{"formula": "L10-ordered MnGa", "xc": "r²SCAN", "lowest plasma frequency of any direction [eV]": 3.12, "highest plasma frequency of any direction [eV]": 4.57, "plasma frequency along a [eV]": 3.12, "plasma frequency along b [eV]": 3.12, "plasma frequency along c [eV]": 4.57, "root-mean-square Fermi velocity [10⁵ m/s]": 4.72}
{"formula": "C18H48Si4Sn", "sg": "R3", "xc": "r²SCAN+rVV10", "elastic constant (C11) [GPa]": 15.2, "elastic constant (C12) [GPa]": 6.9, "elastic constant (C13) [GPa]": 4.9, "elastic constant (C33) [GPa]": 21.9, "elastic constant (C44) [GPa]": 4.7, "elastic constant (C14) [GPa]": 1.8}
{"formula": "Sc2(SeO3)2(SeO4)", "sg": "P2_1/c", "xc": "r²SCAN", "volume [Å³/atom]": 14.7, "observed": "volume = 14.50 Å³/atom (298 K, diffraction)"}
{"formula": "PdSeS", "sg": "P212121", "xc": "r²SCAN+rVV10", "mean Bader charge (Pd) [e]": 0.29, "mean Bader charge (Se) [e]": 0.04, "mean Bader charge (S) [e]": -0.33}
{"formula": "YAgTe2", "sg": "P-421m", "xc": "r²SCAN+rVV10", "rms displacement at 298 K (Ag, c) [Å]": 0.165, "rms displacement at 298 K (Ag, perpendicular to c) [Å]": 0.158, "rms displacement at 298 K (Y, c) [Å]": 0.108, "rms displacement at 298 K (Y, perpendicular to c) [Å]": 0.108, "rms displacement at 298 K (Te, c) [Å]": 0.110, "rms displacement at 298 K (Te, perpendicular to c) [Å]": 0.110}
{"formula": "Ag2MgSiS4", "sg": "I-4", "xc": "r²SCAN", "remark": "signs depend on the cell's orientation", "second-harmonic coefficient (d14) [pm/V]": 3.92, "second-harmonic coefficient (d31) [pm/V]": -2.27}
{"formula": "Cu2S", "sg": "P43212", "xc": "r²SCAN's bands fitted to HSE06's (with spin-orbit coupling)", "band gap of the bands used, in HSE06 with spin-orbit coupling [eV]": 1.73}
{"formula": "scandium orthoaluminate perovskite", "case": "wavelength: 193, thickness: 2000, diameter: 50, bias: 3, gap: HSE06, bands: semilocal, hole mobility: 49", "xc": "HSE06, without spin-orbit coupling", "remark": "with an input set by hand", "calculated band gap in the photodiode [eV]": 6.57}
{"formula": "FrCoTiOF5", "sg": "Imma", "xc": "r²SCAN+U", "distance to the next valence band of its spin [eV]": 0.00}
{"formula": "KAgBr2", "sg": "Pmmm", "case": "superlattice period 3 + 3", "xc": "PBEsol", "mean electron mass [m_e]": 0.30}
{"formula": "Ba2Pt3IrO12", "sg": "C2/m", "xc": "r²SCAN", "volume [Å³/atom]": 13.7}
{"formula": "Na5CuO4", "sg": "P4/nmm", "xc": "r²SCAN", "energy above hull [meV/atom]": 50, "cohesive energy [eV/atom]": 3.33, "density [g/cm³]": 3.34}
{"formula": "BeGeBr4", "sg": "Cmcm", "xc": "r²SCAN+SOC", "valence spin splitting [meV]": 0.00, "valence spin splitting coefficient α [eV Å]": 0.00, "conduction spin splitting [meV]": 0.00, "conduction spin splitting coefficient α [eV Å]": 0.00}
{"formula": "SnGe4SSe4", "sg": "R3m", "case": "-1% uniaxial strain along [0001]", "xc": "PBEsol", "remark": "doubtful: it relaxed to a cell whose proportions differ from the given one's by over 8%", "lowest optical phonon at the zone centre (negative if imaginary) [cm⁻¹]": 46.40}
{"formula": "Zn2TiO4 (dizinc titanate)", "sg": "Fd-3m", "case": "evaluated at temperature T = 300 K", "xc": "r²SCAN", "frequency below which heat is carried in 100 nm grains (50%) [cm-1]": 91, "frequency below which heat is carried in 100 nm grains (90%) [cm-1]": 277}
{"formula": "α-beryllium diiodide", "sg": "Ibam", "case": "Al on the Be site", "xc": "r²SCAN+rVV10 with HSE06 band edges", "zero phonon line (hole capture at charge 0) [eV]": 2.93, "relaxation energy (hole capture at charge 0) [eV]": 1.04, "mean phonon energy (hole capture at charge 0) [meV]": 18, "lower bound on the Huang Rhys factor (hole capture at charge 0)": 57.5, "classical barrier to nonradiative capture (hole capture at charge 0) [eV]": 0.86, "emission peak if radiative (hole capture at charge 0) [eV]": 1.89}
{"formula": "Ba3Mg2Ag2Au4", "sg": "P-3m1", "xc": "r²SCAN", "states at Fermi level with spin-orbit coupling [per eV per atom]": 0.33}
{"formula": "Dy3TmS6", "sg": "R-3", "xc": "r²SCAN+rVV10", "mean electron mass [m_e]": 1.70}
{"formula": "CuCrHfS4", "sg": "Cm", "xc": "r²SCAN+SOC", "magnetic anisotropy constant [MJ/m³]": 0.013, "magnetic anisotropy energy [meV per magnetic atom]": 0.011}
{"formula": "CaAu3Ge", "sg": "I4mm", "xc": "r²SCAN", "plasma frequency [eV]": 5.63, "rms Fermi velocity [×10⁵ m/s]": 8.48, "resistivity times mean free path [×10⁻¹⁶ Ω m²]": 13.6, "lowest plasma frequency [eV]": 5.51, "highest plasma frequency [eV]": 5.69, "resistivity times mean free path along best axis [×10⁻¹⁶ Ω m²]": 12.9}
{"formula": "AuPdAgIn", "sg": "Pmmm", "xc": "MACE-MPA-0 (machine-learned potential)", "lowest optical phonon at the zone centre (negative if imaginary) [cm⁻¹]": 70.03}
{"formula": "Sr2NiZn", "sg": "R3m", "xc": "r²SCAN+rVV10", "energy of formation [eV/atom]": -0.13}
{"formula": "Cu2ZnSiTe2Se2", "sg": "C2", "xc": "HSE06+SOC", "undoped conductivity over relaxation time (600 K) [×10¹⁸ per Ω m s]": 2e-05, "undoped conductivity over relaxation time (900 K) [×10¹⁸ per Ω m s]": 0.0025}
{"formula": "SrVSbO6", "sg": "P1", "xc": "r²SCAN", "lattice constant a [Å]": 3.840, "lattice constant b [Å]": 5.154, "lattice constant c [Å]": 7.294, "density [g/cm³]": 4.725, "mean distance to the nearest neighbour [Å]": 1.908}
{"formula": "LaPS4", "sg": "I4_1/acd", "case": "N on the S site, 32g site at (0.07, 0.0, 0.84), under growth conditions most favorable to the defect", "xc": "r²SCAN+rVV10 with HSE06 band edges", "formation energy with Fermi level at valence band top (charge +1) [eV]": 2.22, "formation energy with Fermi level at valence band top (charge 0) [eV]": 2.38, "formation energy with Fermi level at valence band top (charge -1) [eV]": 3.28}
{"formula": "AgIn", "case": "slab model of the (100) surface, thickness ≈ 13 Å, indices referred to the ordered cell", "xc": "HSE06", "calculated band gap [eV]": 0.00}
{"formula": "LaRh6SiAs3", "sg": "P-6m2", "xc": "r²SCAN", "remark": "metallic, and in good metals electrons carry most of the heat", "bulk over shear modulus": 2.65, "longitudinal sound speed [km/s]": 5.47, "transverse sound speed [km/s]": 2.74, "mean sound speed [km/s]": 3.07, "Debye temperature [K]": 366, "minimum lattice thermal conductivity [W/(m K)]": 0.98}
{"formula": "Ca5MnSe6", "sg": "C2/m", "case": "evaluated at temperature T = 600 K", "xc": "r²SCAN+rVV10", "lattice thermal conductivity [W/(m K)]": 2.1, "isotopically pure lattice thermal conductivity [W/(m K)]": 2.1, "lattice thermal conductivity in 100 nm grains [W/(m K)]": 1.6, "lattice thermal diffusivity [mm²/s]": 1.3, "isochoric heat capacity [MJ/(m³ K)]": 1.65, "heat capacity weighted anharmonic linewidth percent of frequency": 6.1}
{"formula": "CaB2S4", "sg": "R-3", "xc": "HSE06", "calculated least direct gap [eV]": 3.82, "calculated band gap with spin-orbit coupling [eV]": 3.82}
{"formula": "Ca4ScS5", "sg": "I4/mmm", "xc": "r²SCAN", "mean Bader charge (Ca) [e]": 1.49, "mean Bader charge (Sc) [e]": 1.71, "mean Bader charge (S) [e]": -1.53}
{"formula": "SrGaSn", "sg": "P6_3/mmc", "case": "electron transport", "xc": "HSE06+SOC", "Seebeck coefficient at 900 K (doping 1e+18 per cm³) [μV/K]": -27, "Seebeck coefficient at 900 K (doping 1e+19 per cm³) [μV/K]": -27, "Seebeck coefficient at 900 K (doping 1e+20 per cm³) [μV/K]": -28, "Seebeck coefficient at 900 K (doping 1e+21 per cm³) [μV/K]": -39}
{"formula": "bcc K(110) on top of orthorhombic HfSi(110), fit 3", "xc": "r²SCAN+rVV10", "work of separation [J/m²]": 0.878, "shortest distance across [Å]": 3.30, "contact potential [eV]": -1.41}